Within r2SCAN, Mg2Ge (P-62m, no. 189) is found to have a volume-specific absorption cross-section σ_abs/V of a small sphere in H₂O (400–700 nm) of 7.1 μm²/μm³ and a volume-specific absorption cross-section σ_abs/V of a small sphere in H₂O (700–1350 nm) of 2.6 μm²/μm³. Within r2SCAN, Ta6VMn5 (Cmmm) is found to have an on-site magnetic moment m_V of 1.05 μ_B. Within r2SCAN+rVV10, C10H10LiNO3 (C2, no. 5) is found to have a shear modulus of 5.9 GPa, a modulus of elasticity of 15.6 GPa, a Poisson's ratio σ of 0.33, a theoretical density of 1.46 g/cc, a hydrostatic bulk modulus of 14.5 GPa and a Ranganathan–Ostoja-Starzewski anisotropy index of 2.6. Within LDA, InVO4-III is found to have a cell volume per atom of 13.0 Å^3/atom. As measured, it has a volume of 13.53 Å³/atom (diffraction). HgFe2Br8 (C2/m, no. 12) was studied in r2SCAN+U+rVV10, where its Fe–Br nearest-neighbor distance equals 2.30 Å and its Hg–Br nearest-neighbor distance equals 2.80 Å. Within r2SCAN+rVV10, cuprite Cu2O (111) on top of zircon-type CaCrO4 (110) is found to have a work per unit area to separate the interface into two free surfaces of 1.24 J m⁻², a minimum interfacial distance of 1.82 Å and a dipole-induced potential shift at the interface of -0.44 eV. Within r2SCAN+rVV10, αII-VO(PO4) is found to have an elastic stiffness C16 of 9.7 GPa. Pt3Ge2 (Pnma, no. 62) was studied in r2SCAN, where its rms displacement of Pt along the a axis at 298 K equals 0.077 Å, its rms displacement of Pt along the b axis at 298 K equals 0.074 Å, its Pt c-axis RMS displacement at 298 K equals 0.099 Å, its rms displacement of Ge along the a axis at 298 K equals 0.089 Å, its rms displacement of Ge along the b axis at 298 K equals 0.079 Å and its Ge c-axis RMS displacement at 298 K equals 0.079 Å. C25H25BrO5 (P1) was studied in r2SCAN+rVV10, where its elastic stiffness C44 equals 3.2 GPa, its elastic stiffness C55 equals 6.1 GPa, its elastic stiffness C66 equals 2.9 GPa, its elastic stiffness C14 equals 1.7 GPa, its elastic stiffness C15 equals 2.6 GPa and its elastic stiffness C16 equals 1.4 GPa. A nitrogen interstitial in amorphous Ta–O (28.6 at.% Ta and 71.4 at.% O) (arithmetic mean over sites) was studied in HSE06 (remark: this method missed its lab check; a learned potential made the glass), where its -3 → -2 charge transition level above the valence band top, atoms fixed in the relaxed structure of charge state -3 equals 1.01 eV and its vertical trap depth below the conduction band edge for q = -3 → -2 equals 3.87 eV. a (001)-oriented K4Mo2O6S2·3H2O surface (C2/c, no. 15) (outermost layer OH, subsurface K) was studied in r2SCAN, where its specific surface energy equals 0.24 J m⁻². Within r2SCAN, MgMnCr4Se8 (F-43m, no. 216) is found to have a frequency of the lowest Γ-point optical mode (negative values denote imaginary frequencies) of 91.30 1/cm. Within r2SCAN+rVV10, KScGeBr6 (P-31c) is found to have a potassium electric field gradient (Vzz) of -0.34 ×10²¹ V/m², an asymmetry parameter η of the K EFG tensor of 0.00, a modulus of the potassium nuclear quadrupole coupling e²Qq/h of 0.493 MHz, a maximum potassium nuclear quadrupole resonance (NQR) frequency of 0.246 MHz, a scandium electric field gradient (Vzz) of -0.186 ×10²¹ V/m² and an asymmetry parameter η of the Sc EFG tensor of 0.00. Sr2MgH2O2 (I4/mmm, no. 139) was studied in HSE06, where its cell volume per atom equals 14.7 Å^3/atom. A sodium-on-silicon substitution in sinoite (Si2ON2) was studied in HSE06, where its charge-state transition level (−3/−2) referenced to the VBM equals 3.03 eV and its charge-state transition level (−3/−2) under the CBM equals 3.56 eV. MgS (P42/mnm, no. 136) ((110) in-plane biaxial strain of +2%) was studied in HSE06+BSE, where its n_BSE(589 nm) equals 2.245. Experimentally, unstrained MgS (Fm-3m) has a refractive index of 2.271 (at 589 nm, 298 K). Within HSE06, a (100)-oriented C14H12N4PbS2 surface (Pc, no. 7) (outermost layer H, subsurface half a layer of C, N, H (out of HS) and C, from the bulk band edges) is found to have a surface EA of 2.45 eV. Within r2SCAN+rVV10, tetragonal BiOBr (001) on top of cubic InAs (100) is found to have a work per unit area to separate the interface into two free surfaces of 0.22 J m⁻² and a minimum interfacial distance of 3.38 Å. Y6Mg2ON (Fm-3m) was studied in r2SCAN, where its average Bader charge of Y equals 1.02 e, its average Bader charge of Mg equals -1.18 e, its average Bader charge of O equals -1.60 e and its average Bader charge of N equals -2.13 e. Ba2PtInO6 (Fm-3m, no. 225) was studied in r2SCAN, where its mean-field ordering temperature equals 199 K, its Weiss constant θ equals 199 K and its magnon energy bandwidth equals 136 meV. Within r2SCAN+rVV10, C4H4Ag2O4S (P21/c) is found to have an energy above the convex hull of 204 meV/atom, a cohesive energy (E_coh) of 4.59 eV atom⁻¹ and a theoretical density of 3.75 g/cc. Within r2SCAN, a (100)-oriented LiMg4RhF12 surface (I41md, no. 109) is found to have a CO adsorption energy with the functional used in this calculation of -0.63 eV and a CO bond distance in the adsorbed state of 1.119 Å. LaRhPdGe2 (I-4m2, no. 119) was studied in r2SCAN, where its cell volume per atom equals 19.1 Å^3/atom. Within r2SCAN+U, FeMoF5 (C2/c, no. 15) is found to have an iron electric field gradient (Vzz) of 13.1 ×10²¹ V/m², an asymmetry parameter η of the Fe EFG tensor of 0.22, a molybdenum electric field gradient (Vzz) of 4.02 ×10²¹ V/m², an asymmetry parameter η of the Mo EFG tensor of 0.50, a modulus of the molybdenum nuclear quadrupole coupling e²Qq/h of 2.14 MHz and a maximum molybdenum nuclear quadrupole resonance (NQR) frequency of 0.615 MHz.